Computed values

orthorhombic AgIn4Sr (Cmcm, orthorhombic) / r2SCAN / bulk modulus 47 GPa
CoPd3 (P63/mmc) / r2SCAN / bulk modulus 178 GPa
cubic MgMnNb6 (Pm-3, cubic), keeping the Nb6MnAl lattice / PET-OMat-S (machine-learned potential) / bulk modulus 169 GPa
tetragonal Hf3P (I-4, tetragonal) / PET-OMat-S (machine-learned potential) / bulk modulus 136 GPa
orthorhombic ordered Hf0.5Zr0.5Si (Pmc21, orthorhombic) / r2SCAN / bulk modulus 154 GPa
trigonal B2LiMg6 (P3m1, trigonal) / PBEsol / bulk modulus 49 GPa
tetragonal Ag2MgPbS4 (I-4, tetragonal) / r2SCAN / bulk modulus 54 GPa
tetragonal OSc3Zr (P4/mmm, tetragonal) / r2SCAN / bulk modulus 85 GPa
tetragonal CGaNbSc2 (P4/mmm, tetragonal) / HISS / bulk modulus 143 GPa
ZrCoRuGa (F-43m) / r2SCAN / bulk modulus 166 GPa
trigonal pentavanadium octasulfide (P312, trigonal) / r²SCAN+rVV10 / bulk modulus 68 GPa
Sc2TeO6 (P212121) / r2SCAN / bulk modulus 168 GPa
monoclinic O3SnTi (P21/m, monoclinic) / PBEsol / bulk modulus 46 GPa; vs expt.: O3SnTi (R-3): bulk modulus = 23 GPa (synchrotron powder diffraction in a diamond anvil cell to 19 GPa)
rhombohedral Ca2Pt3Y2 (R-3m, rhombohedral) / r2SCAN / bulk modulus 72 GPa
orthorhombic Fe3Si4Y2 (Cmcm, orthorhombic) / r2SCAN / bulk modulus 122 GPa
Sr3SnTe4 (Pm-3m) / r²SCAN+rVV10 / bulk modulus 39 GPa